DFT results

wurtzite CdS in P63mc (temperature: 300) was studied in HSE06, where its lattice thermal conductivity along the c axis at 300 K (BTE, HSE06) equals 17.76 W/(m·K). In experiments on CdS (P63mc), the thermal conductivity is 16 W/(m K) (greenockite, along c).

zircon-type HfSiO4 (temperature: 300) was studied in HSE06, where its lattice thermal conductivity along the c axis at 300 K (BTE, HSE06) equals 21.74 W/(m·K). Measurements on it find a thermal conductivity of 13.3 W/(m K) (polycrystal, 97.6% dense, 303 K, laser flash and hot disk).